Calculated properties

Formula	Space group	System	Theory	Remark	Result	experiment
strontium nitride fluoride (Sr₂NF)	Fd3̄m, #227	vacant fluorine site (VF)	HSE06	-	trap level Et − Ev (0/+) 0.90 eV; trap depth Ec − Et (0/+) 1.55 eV; trap level Et − Ev (−/0) 1.97 eV; trap depth Ec − Et (−/0) 0.47 eV	-
Y₁.₂₅Zr₃.₇₅Si₃	P6₃/mcm, #193	random solid solution	r2SCAN	-	heat of mixing 60.8 meV/atom; ΔH_mix/[x(1 − x)] 0.519 eV per shared site; D_calc 5.46 g/cm³; departure of the cell volume from Vegard's law (positive if larger) -0.7 %	-
bismuth cobaltate (BiCoO₃)	Pnma, #62	-	HSE06	-	calculated direct band gap 2.04 eV; calculated band gap including spin-orbit coupling 1.95 eV	BiCoO3 (tetragonal perovskite, P4mm): band gap 1.7 eV (powder, soft X-ray emission and absorption)
T′-lanthanum copper oxide	I4/mmm, #139	rhodium incorporated on the copper sublattice (RhCu), 1-in-5 replacement	vdW-DF2	doubtful: it includes the strain energy of another functional's geometry	ΔE_sub 0.45 eV	-
C₁₆H₁₄O₄	P1̄, #2	-	r2SCAN+rVV10 shifted to the HSE06 gap	-	photon energy at which the direct absorption coefficient reaches 1 μm⁻¹ 2.80 eV; calculated energy difference ΔE (absorption onset minus band gap) 0.01 eV; photon energy at which the direct absorption coefficient reaches 10 μm⁻¹ 2.83 eV; α_dir(589 nm) 0.00 per μm; maximum theoretical PV efficiency for a 0.5-micrometer-thick absorber (direct absorption only) 6.6 %	-
Tl2AuAsBr6	P1	-	r2SCAN+rVV10	-	electron effective mass mn* (density of states) 0.51 mₑ; effective density of states in the conduction band at room temperature 9.2e+18 cm⁻³; energy separation between the two lowest conduction bands 1.00 eV; hole mass 0.99 mₑ; density-of-states mass md* for holes 2.0 mₑ; valence band effective density of states Nv at room temperature 7.1e+19 cm⁻³	-
orthorhombic antimony(III) selenide	Pnma, #62	tin incorporated on the antimony sublattice (SnSb), 4c site (0.03, 0.25, 0.24)	r2SCAN+rVV10 with HSE06 band edges	further charges may be stable; The perfect crystal gains by a distortion that a defect or a carrier set off in another calculation, so it is probably unstable at 0 K, and these numbers are for the undistorted form	no. of unpaired e⁻ (charge 0) 1; no. of unpaired e⁻ (charge -1) 0.00	-
Zr-Bi-Nb-O glass (cation ratio Zr:Bi:Nb = 50:40:10)	-	-	r2SCAN+rVV10	a learned potential made the glass; this method failed its lab check; its conductivities tend to be low	Allen-Feldman thermal conductivity at room temperature 0.712 W/m-K; 300 K thermal diffusivity 0.314 mm²/s	-
YRu₄P₃	P4/mmm, #123	-	r2SCAN	-	average Bader volume of Y 14.1 Å3; average Bader volume of Ru 15.8 Å3; average Bader volume of P 14.3 Å3	-
Pb₂NpO₅	Immm, #71	-	r2SCAN	-	calculated band gap Eg 1.92 eV	-
C4H4BrKN2O3	P21/c	-	r2SCAN+rVV10	-	energy above the convex hull 87 meV/atom; cohesive energy 4.83 eV/atom; D_calc 2.22 g/cm³	-
Ba₂SrAl₂As₄	C2/m, #12	-	r2SCAN+rVV10	-	electron effective mass along the b axis 0.15 mₑ; me* at 4° from c 0.60 mₑ; electron effective mass m* along a direction tilted 4° from the reciprocal axis a* 1.3 mₑ	-
Mn2FeWO6	P1	-	r2SCAN+U	-	K/μ 2.81; speed of sound (longitudinal) 5.79 km s⁻¹; transverse acoustic velocity 2.84 km s⁻¹; average elastic wave velocity vm 3.19 km s⁻¹; T_Debye 423 K; κ_min 1.3 W/m-K	-
ScAl₂N₃	Imm2, #44	-	PET-OMAD-S (machine-learned potential)	-	minimum optical phonon frequency ω_min at the Γ point (imaginary modes negative) 204.1 cm⁻¹; κl,avg (300 K) 79.75 W/m-K; isotropic average of the lattice thermal conductivity tensor at room temperature in the absence of isotopic disorder 79.81 W/m-K	-
GaAlInBP4	Pm	-	HSE06	-	enthalpy of formation -0.27 eV/atom	-
tungsten-palladium-nitrogen glass (56 at.% W, 5 at.% Pd and 39 at.% N)	-	-	r2SCAN	a learned potential made the glass	specific heat capacity in the harmonic approximation at 500 K 0.201 J/(g K); specific heat capacity in the harmonic approximation at 600 K 0.206 J/(g K)	-
Li₂CuF₅	C2/c, #15	-	r2SCAN	-	electron effective mass me* along the c direction 3.7 mₑ; electron effective mass along the b axis 38 mₑ	-
Fm-3m ScSb(100) on P63mc AlN(10-10)	-	-	r2SCAN+rVV10	this method failed a lab check: work of separation	W_sep 1.45 J/m2	-
Mg₃Pd₄	R3̄, #148	-	r2SCAN	-	nearest-neighbour Mg–Pd distance 2.67 Å; nearest-neighbour Pd–Pd distance 2.73 Å	-
LaSc₈	I4/mmm, #139	-	r2SCAN	-	largest spin magnetic moment in an atom-centered sphere 0.57 μB; energy difference E_non-AM − EAM between the most stable non-altermagnetic and altermagnetic orders -49 meV per magnetic atom	-
FeCo2B	Pnma	-	r2SCAN	-	electric field gradient (EFG) Vzz at boron nuclei 0.37 ×10²¹ V/m²; ηQ(B) 0.34; absolute value of the nuclear quadrupole coupling constant of boron 0.364 MHz; highest ν_NQR(B) 0.185 MHz	-
HfZr₂Pd₄As₄	Pm, #6	mobile holes (h⁺)	HSE06+SOC	-	S (900 K, doping 1e+18 cm⁻³) 2 μV/K; S (900 K, doping 1e+19 cm⁻³) 2 μV/K; S (900 K, doping 1e+20 cm⁻³) 8 μV/K; S (900 K, doping 1e+21 cm⁻³) 37 μV/K	-
BaCaAg2Te2F2	P4mm	at 1 GPa	r2SCAN	-	lattice parameter along the a axis 4.317 Å; c-axis length 9.699 Å; D_calc 6.305 g/cm³; mean NN distance 2.680 Å; minimum first-shell coordination distance d_min of F 2.425 Å; largest F–ligand distance in the first coordination shell 2.653 Å	-
karrooite (magnesium dititanate)	Cmcm, #63	vacant titanium site (VTi)	r2SCAN with HSE06 band edges	further charges may be stable	zero-phonon transition energy for electron capture by the q = -1 defect 2.27 eV; relaxation energy for electron capture in charge state -1 1.44 eV; average phonon energy ⟨ħω⟩ for electron trapping at a defect of charge -1 81 meV; S (Huang–Rhys, lower bound) for e⁻ capture at q = -1 17.8; classical energy barrier to non-radiative electron capture by the defect in charge state -1 0.12 eV	-
La₂Rh₆GeB	Pmmn, #59	-	r2SCAN	-	average interband dielectric loss factor ε″ over the 800–2500 nm band 35	-
Ag₂ZnGeTe₄	I4̄, #82	conduction-band electrons	r2SCAN+SOC	The undoped crystal's own electrons and holes change the coefficient by 10 μV/K or more up to 10¹⁸ per cm³ at 600 K and up to 10¹⁹ at 900 K, and the second set's often at heavier doping and lower temperature too. Those values hang on the gap, and on giving electrons and holes the same relaxation time. r2SCAN usually makes a gap too narrow. HSE06 gives these bands a gap of 0.72 eV	S (900 K, doping 1e+18 cm⁻³) -57 μV/K; S (900 K, doping 1e+19 cm⁻³) -195 μV/K; S (900 K, doping 1e+20 cm⁻³) -192 μV/K; S (900 K, doping 1e+21 cm⁻³) -76 μV/K	-
Zr₄C₃N	R3̄m, #166	-	G0W0@r2SCAN	-	G0W0 quasiparticle lifetime of electrons 2 eV above the Fermi level 10.5 fs; electron inelastic mean free path λ at 2 eV in the G0W0 approximation 8.5 nm; electron inelastic mean free path λ at 5 eV in the G0W0 approximation 1.1 nm; inelastic lifetime τ of 2 eV holes in the G0W0 approximation 16.2 fs; hole IMFP at 2 eV (G0W0) 7.9 nm	-
AlB2-type magnesium diboride	-	-	PBEsol	-	ρλ product along [001] 10.35 10⁻¹⁶ Ω m²	-
TaPtGa	P6₃/mmc, #194	-	r2SCAN	-	electronic density of states at the Fermi level N(EF) 0.62 per eV per atom	-
LaTmO3	Pnma	-	r2SCAN	-	nearest-neighbour Tm–O distance 2.20 Å; nearest-neighbour La–O distance 2.37 Å	-
C₂₈H₃₂CdO₉	C2, #5	-	r2SCAN+rVV10	-	electron effective mass mn* (density of states) 3.9 mₑ; effective density of states in the conduction band at room temperature 1.9e+20 cm⁻³; energy separation between the two lowest conduction bands 0.15 eV; density-of-states mass md* for holes 22 mₑ; valence band effective density of states Nv at room temperature 2.5e+21 cm⁻³; energy separation between the two highest valence bands 0.00 eV	-
Si₀.₁₃₂C₀.₈₆₈:H glass (32 at.% H, 2.151 g/cm3)	-	-	r2SCAN+rVV10	a learned potential made the glass; this method failed its lab check; its conductivities tend to be low	Allen-Feldman thermal conductivity at room temperature 1.05 W/m-K; 300 K thermal diffusivity 0.556 mm²/s	-